With r²SCAN, we obtain for MgNb2N3 (No. 193) a compression modulus of 277 GPa.
With r²SCAN, we obtain for MgTaIr2 (No. 139) a compression modulus of 241 GPa.
Calculations on YHSe2 (No. 11) with rVV10 yield a compression modulus of 27 GPa.
Calculations on Mn2PtTe6 (P-31m) with r²SCAN+rVV10 yield a compression modulus of 38 GPa.
With r²SCAN, we obtain for InHfIrO6 (P42nm) a compression modulus of 218 GPa.
Calculations on BaSr2Au6 (No. 191) with r²SCAN yield a compression modulus of 55 GPa.
With r²SCAN, we obtain for Cu3PSe3S (No. 8) a compression modulus of 76 GPa.
Calculations on monolithium phosphate (LiH2PO4) (No. 33) with r²SCAN yield a compression modulus of 34 GPa.
Calculations on Pb3Sn2S4Se (R3m) with GGA-PBEsol yield a compression modulus of 59 GPa.
Calculations on Eu2B5O9Br (No. 34) with r²SCAN yield a compression modulus of 77 GPa.
Calculations on Mg4SnSb (P4/mmm) with r²SCAN yield a compression modulus of 41 GPa.
Calculations on VMoGe4 (No. 12) with PET-OMAD-S (machine-learned potential) yield a compression modulus of 154 GPa.
Calculations on Mg4Ir3Cu (No. 139) with r²SCAN yield a compression modulus of 135 GPa.
Calculations on Hf3PdCu2Al3 (No. 189) with r²SCAN yield a compression modulus of 147 GPa.
Calculations on NaAgF6 (R-3) with r²SCAN yield a compression modulus of 19 GPa.
Calculations on CaAu4Zn6 (No. 187) with r²SCAN yield a compression modulus of 98 GPa.
With r²SCAN+rVV10, we obtain for MgCdZn2Se4 (No. 82) a compression modulus of 59 GPa.
Calculations on dirubidium trisulfide (Rb2S3) (No. 36) with r²SCAN+rVV10 yield a compression modulus of 19 GPa.
With r²SCAN, we obtain for Ba4Bi2O (I4mm) a compression modulus of 32 GPa.
With r²SCAN, we obtain for Fe6Ge2Si (No. 189) a compression modulus of 175 GPa.
With r²SCAN, we obtain for ZrTi4Zn (No. 123) a compression modulus of 110 GPa.
Calculations on Zr2TiAg (P4/mmm) with GGA-PBEsol yield a compression modulus of 112 GPa.
Calculations on Ga5N4As (No. 44) with GGA-PBEsol yield a compression modulus of 146 GPa.
Calculations on InSc (No. 123) with GGA-PBEsol yield a compression modulus of 74 GPa.
Calculations on vanadium(IV) oxide (VO2) (No. 15) with r²SCAN+U yield a compression modulus of 124 GPa. Experimentally, VO2 (monoclinic M1, P21/c) has a bulk modulus of 194 GPa (single crystal, 300 K, single-crystal XRD equation of state).
With r²SCAN, we obtain for MgPtCu4 (F-43m) a compression modulus of 150 GPa.
With r²SCAN, we obtain for Y3Mg2Ir3Zn (No. 38) a compression modulus of 106 GPa.
With r²SCAN, we obtain for Sr3Pd7Ga2 (R-3m) a compression modulus of 92 GPa.
Calculations on Mn8Ge (I4/mmm) with r²SCAN yield a compression modulus of 79 GPa.
Calculations on Pd7ZnAs2 (No. 139) with r²SCAN yield a compression modulus of 158 GPa.
With r²SCAN+U, we obtain for Mg2Ni3O8 (No. 12) a compression modulus of 160 GPa.
Calculations on BaAuIn3 (No. 107) with r²SCAN yield a compression modulus of 52 GPa.